First-principles data

Task: estimate the PBE+D4 result for rhombohedral GaAlO3 [R3m, #160].
Answer: hole conductivity effective mass (directional harmonic mean) 0.775 m_e

Q: What does PBE give for paraelectric LiNbO3?
A: The hole conductivity effective mass (directional harmonic mean) is 1.883 m_e.

Q: What does PBE+SOC give for rock-salt SrS [Fm-3m] (+3% shear strain between [001] and [110])?
A: The hole conductivity effective mass (directional harmonic mean) is 0.572 m_e.

In experiments on KBr (Fm-3m), the shear modulus is 7.83 GPa (rock salt, 298 K, Hill average of single-crystal constants, ultrasonic pulse), the Young's modulus is 27 GPa, the C11 is 34.76 GPa (NaCl structure, single crystal, 298 K, adiabatic, ultrasonic), the C12 is 6 GPa (single crystal, diffuse X-ray scattering) and the C44 is 5.07 GPa (NaCl structure, single crystal, 298 K, adiabatic, ultrasonic).
Task: estimate the PBE result for rock-salt KBr [Fm-3m, #225].
Answer: hole conductivity effective mass (directional harmonic mean) 1.447 m_e, arithmetic mean of the Voigt and Reuss shear moduli 7.48 GPa, E_VRH 18.94 GPa, elastic modulus C11 30.41 GPa, elastic modulus C12 5.10 GPa and elastic modulus C44 5.18 GPa

When GaAs (F-43m) at ambient pressure is measured, the hole mass is 0.5 m_e (298 K), the shear modulus is 46.6 GPa, the Young's modulus is 116 GPa and the C11 is 118.8 GPa (single crystal, 300 K). When GaAs (zincblende, F-43m) at ambient pressure is measured, the C12 is 53.8 GPa (300 K, recommended value).
Q: What does PBEsol give for zinc-blende GaAs [F-43m, #216] (at 6 GPa)?
A: The hole conductivity effective mass (directional harmonic mean) is 0.120 m_e, the arithmetic mean of the Voigt and Reuss shear moduli is 45.25 GPa, the E_VRH is 117.3 GPa, the elastic modulus C11 is 136.0 GPa and the elastic modulus C12 is 75.79 GPa.

Q: What does PBEsol give for Al3P2As [Imm2]?
A: The hole conductivity effective mass (directional harmonic mean) is 0.355 m_e, the arithmetic mean of the Voigt and Reuss shear moduli is 43.65 GPa, the E_VRH is 111.2 GPa, the Poisson's ratio (Voigt–Reuss–Hill average) is 0.274 and the empirical Vickers hardness estimate is 6.592 GPa.

Q: What does PBEsol give for Ca3MgS4 [Pm-3m]?
A: The hole conductivity effective mass (directional harmonic mean) is 0.443 m_e, the maximum zone-centre phonon frequency ω_max of the modelled cell is 284.9 cm^-1 and the enthalpy of mixing ΔH_mix from the Fm-3m end members CaS and MgS is 48.32 meV per atom.

Task: estimate the r2SCAN result for monoclinic In2Ga4As5P [Cm, #8].
Answer: hole conductivity effective mass (directional harmonic mean) 0.103 m_e and enthalpy of mixing ΔH_mix from the Cm end members InGa2P3 and InGa2As3 2.382 meV per atom

Q: What does LDA give for trigonal YAlN2 [P3m1, #156]?
A: The hole conductivity effective mass (directional harmonic mean) is 1.719 m_e.

Q: What does LDA give for monoclinic AlBN2 [Cm, #8]?
A: The hole conductivity effective mass (directional harmonic mean) is 0.867 m_e and the enthalpy of mixing ΔH_mix from the P63mc end members AlN and BN is 332.0 meV per atom.

Q: What does GLLB-SC give for vacancy-ordered double perovskite Cs2SnCl6 (-0.5% biaxial strain in the (001) plane) (remark: doubtful)?
A: The hole conductivity effective mass (directional harmonic mean) is 2.181 m_e.

Q: What does LDA give for KLiTe [P4/nmm] (at 1 GPa) (remark: doubtful)?
A: The hole conductivity effective mass (directional harmonic mean) is 0.585 m_e.